{"compound": "P-421m AgYTe2(001) on P41212 SiO2(001)", "method": "r²SCAN+rVV10 with HSE06 band edges", "ΔEv (AgYTe₂ relative to SiO₂) [eV]": 4.01, "ΔEc (AgYTe₂ relative to SiO₂) [eV]": -2.10}
{"compound": "CoPt4", "space_group": "I4/mmm", "system": "+1.6% biaxial strain in the (001) plane", "method": "PBEsol", "N(E) within ~0.2 eV of EF [states/eV per atom]": 1.453, "spin polarization ratio near the Fermi energy [%]": -10.50, "max. atomic spin moment ms [μB]": 1.919, "element-resolved orbital moment for the most magnetic element [μB]": 0.060, "avg. in-plane stress (+ = tension) [GPa]": 5.038}
{"compound": "PS", "space_group": "P2₁/c, monoclinic", "method": "r²SCAN+rVV10", "Bader volume averaged over P sites [Å^3]": 20.1, "Bader volume averaged over S sites [Å^3]": 27.9}
{"compound": "hexagonal AlYO₃", "system": "on the r2SCAN structure", "method": "evGW0", "theoretical Eg^dir [eV]": 6.84}
{"compound": "DySeO₃Cl", "space_group": "Pnma, orthorhombic", "method": "r2SCAN", "vibrational free energy at 50 K [meV per atom]": 56, "vibrational free energy at 100 K [meV per atom]": 53, "vibrational free energy at 200 K [meV per atom]": 38, "vibrational free energy at 298 K [meV per atom]": 14, "vibrational free energy at 600 K [meV per atom]": -96, "vibrational free energy at 1000 K [meV per atom]": -298}
{"compound": "Bi₃Au₂Ca₃", "space_group": "Cmcm, orthorhombic", "method": "r²SCAN+rVV10", "real part of the dielectric function at 633 nm": 9.0, "dielectric loss factor ε″ at 633 nm wavelength": 19}
{"compound": "zinc-blende ZnTe", "system": "-0.5% biaxial strain in the (001) plane", "method": "PBEsol", "average volume per atom [A^3/atom]": 27.8, "experiment": "unstrained ZnTe (F-43m): volume = 28.22 Å³/atom (diffraction)"}
{"compound": "BiGaNi₂Zr₂", "space_group": "I4̄2d, tetragonal", "method": "r²SCAN + SOC", "remark": "The undoped crystal's own electrons and holes change the coefficient by 10 μV/K or more up to 10¹⁹ per cm³ at 600 K and up to 10²⁰ at 900 K, and the second set's often at heavier doping and lower temperature too. Those values, of which some even have their sign reversed, hang on the gap, and on giving electrons and holes the same relaxation time. HSE06 gives these bands a gap of 0.60 eV", "undoped electrical conductivity over relaxation time at room temperature [×10¹⁸ per Ω m s]": 2.6e-05, "undoped electrical conductivity over relaxation time at 600 K [×10¹⁸ per Ω m s]": 0.034, "undoped electrical conductivity over relaxation time at 900 K [×10¹⁸ per Ω m s]": 0.47}
{"compound": "CoFeSrSi₂", "space_group": "I4̄m2, tetragonal", "system": "+0.75% biaxial strain in the (001) plane", "method": "HISS", "theoretical E_gap [eV]": 0.00}
{"compound": "CaMg(AsO4)F", "space_group": "C2/c", "system": "Mn on Mg's site", "method": "r²SCAN with HSE06 band edges", "full width at half maximum of the emission band at room temperature for electron capture at charge +1 [eV]": 0.84}
{"compound": "Al₂Rh₃La₅", "space_group": "I2₁3, cubic", "method": "r2SCAN", "Rh–Al nearest-neighbor distance [Å]": 2.65, "La–Rh nearest-neighbor distance [Å]": 2.82}
{"compound": "ZnRb₂I₄", "space_group": "P2₁/m, monoclinic", "system": "conduction electrons", "method": "HSE06 + SOC", "peak relaxation-time-normalized power factor at room temperature with S at least 100 μV K⁻¹ in absolute value [×10¹⁰ W/(m K² s)]": 2.6}
{"compound": "HgCu₂SiSSe₃", "space_group": "Cm, monoclinic", "method": "r2SCAN", "average volume per atom [A^3/atom]": 21.7}
{"compound": "CuScSi", "space_group": "Pnma, orthorhombic", "method": "r²SCAN + SOC", "remark": "The undoped crystal's own electrons and holes change the coefficient by 10 μV/K or more up to 10²¹ per cm³ at 300 K, up to 10²¹ at 600 K and up to 10²¹ at 900 K, and the second set's often at heavier doping and lower temperature too. Those values hang on the overlap, and on giving electrons and holes the same relaxation time. r2SCAN can close a real gap. HSE06 gives these bands no gap", "intrinsic carrier conc. (T = 300 K) [cm⁻³]": 1.3e+21, "intrinsic carrier conc. (T = 600 K) [cm⁻³]": 1.4e+21, "intrinsic carrier conc. (T = 900 K) [cm⁻³]": 1.6e+21}
{"compound": "Cd₀.₆₈₇₅Zn₀.₃₁₂₅Se/Mg₀.₅Zn₀.₅Se on InP(001)", "method": "HSE06 + SOC", "ΔEc (Mg0.5Zn0.5Se relative to Cd0.6875Zn0.3125Se) [eV]": 0.801, "ΔEv (Cd0.6875Zn0.3125Se relative to Mg0.5Zn0.5Se) [eV]": 0.406, "theoretical energy gap of Cd0.6875Zn0.3125Se [eV]": 1.56, "theoretical energy gap of Mg0.5Zn0.5Se [eV]": 2.76}
{"compound": "InNiLa₂C", "space_group": "P4/mmm, tetragonal", "method": "PET-OMat-S (machine-learned potential)", "elastic stiffness constant C44 [GPa]": 32.23, "Voigt-Reuss-Hill Poisson ratio ν_VRH": 0.371, "vL (polycrystal) [km/s]": 3.927, "transverse elastic wave velocity in the polycrystal [km/s]": 1.780, "ΘD (elastic) [K]": 211.4}
{"compound": "ordered Sc₃.₅In₁.₅N", "space_group": "Cmmm, orthorhombic", "method": "r2SCAN", "remark": "metallic, and in good metals electrons carry most of the heat", "K/μ": 1.44, "compressional wave velocity [km/s]": 6.06, "transverse acoustic velocity [km/s]": 3.64, "Debye sound velocity vD [km/s]": 4.03, "ΘD [K]": 452, "theoretical minimum κL [W/m·K]": 1.1}
{"compound": "ZnHgMg₂Se₄", "space_group": "I4̄2m, tetragonal", "method": "r²SCAN+rVV10", "formation enthalpy [eV/atom]": -0.98}
{"compound": "ordered CdS₀.₅Se₀.₅", "space_group": "P4̄m2, tetragonal", "system": "+4.5% biaxial strain in the (110) plane, other dimensions held", "method": "r2SCAN", "mean nearest-neighbour (NN) spacing [Å]": 2.661, "shortest center-to-vertex distance in the Cd coordination polyhedron [Å]": 2.641, "longest Cd–neighbour distance in the first coordination sphere [Å]": 2.722}
{"compound": "Ba2ThTe4", "space_group": "Pbam", "system": "(201) surface", "method": "r²SCAN+rVV10", "valence band maximum below the vacuum level [eV]": 4.63}
{"compound": "AgTl₃Te₂Se₆", "space_group": "C2/m, monoclinic", "method": "HSE06", "theoretical Eg^dir [eV]": 0.10, "theoretical band gap including spin-orbit coupling [eV]": 0.00}
{"compound": "CdBaAsF", "space_group": "P4/nmm, tetragonal", "system": "conduction electrons", "method": "HSE06 + SOC", "thermoelectric power (TEP) at 900 K with doping of 1e+18 per cubic centimetre [uV/K]": -521, "thermoelectric power (TEP) at 900 K with doping of 1e+19 per cubic centimetre [uV/K]": -326, "thermoelectric power (TEP) at 900 K with doping of 1e+20 per cubic centimetre [uV/K]": -155}
{"compound": "In₂SrP₂", "space_group": "P6₃/mmc, hexagonal", "method": "r²SCAN+rVV10", "maximum M2 (longitudinal acoustic mode) [10⁻¹⁵ s³/kg]": 28.49, "Brillouin figure (n⁷p²/ρv)_max [10⁻⁹ m² s/kg]": 711, "pressure dependence of the mean index of refraction d⟨n⟩/dP [10⁻³ per GPa]": -12.43, "highest photoelastic stress coefficient [per TPa]": 28.19}
{"compound": "VFe3", "space_group": "I4/mmm", "method": "mBEEF", "remark": "doubtful", "N(E) within ~0.2 eV of EF [states/eV per atom]": 0.481, "mean magnitude of the group velocity on the Fermi surface [10⁵ m/s]": 4.253, "spin polarization ratio near the Fermi energy [%]": -46.04, "max. atomic spin moment ms [μB]": 2.671}
{"compound": "TaSrO₃", "space_group": "P4/mbm, tetragonal", "method": "N12", "average volume per atom [A^3/atom]": 12.8}
{"compound": "MgCuZn2Se4", "space_group": "I-42m", "method": "r2SCAN", "lowest ω_opt(Γ) (< 0 if imaginary) [cm^-1]": 73.51}
{"compound": "α-Al₂O₃", "system": "Ge_Al–Ti_Al pair", "method": "PBE0", "(2+/1+) double donor level above the valence band [eV]": 3.99, "(1+/1−) transition level above the valence band [eV]": 5.94, "(1−/2−) double acceptor level above the valence band [eV]": 7.09}
{"compound": "Bi₄GaSr₄", "space_group": "P4₂/nmc, tetragonal", "method": "r²SCAN+rVV10", "Fermi-level DOS including spin-orbit effects [per eV per atom]": 0.33}
{"compound": "Ba3Tm2O5F2", "space_group": "I4/mmm", "method": "r²SCAN shifted to the HSE06 gap", "refractive index for 589 nm light polarised normal to the c axis": 1.86, "refractive index along the c axis at 589 nm": 1.84}
{"compound": "Tl4Au6S5", "space_group": "P31m", "method": "r²SCAN+rVV10", "Au–S nearest-neighbor distance [Å]": 2.32, "Tl–S nearest-neighbor distance [Å]": 3.04, "Tl–Au nearest-neighbor distance [Å]": 3.17}
{"compound": "Sc4AgAu5", "space_group": "P4/mmm", "method": "r2SCAN", "Fermi-level DOS including spin-orbit effects [per eV per atom]": 0.53}
{"compound": "Ca2Ga2GeO7", "space_group": "P21", "method": "r2SCAN", "elastic constant C46 [GPa]": -7.8}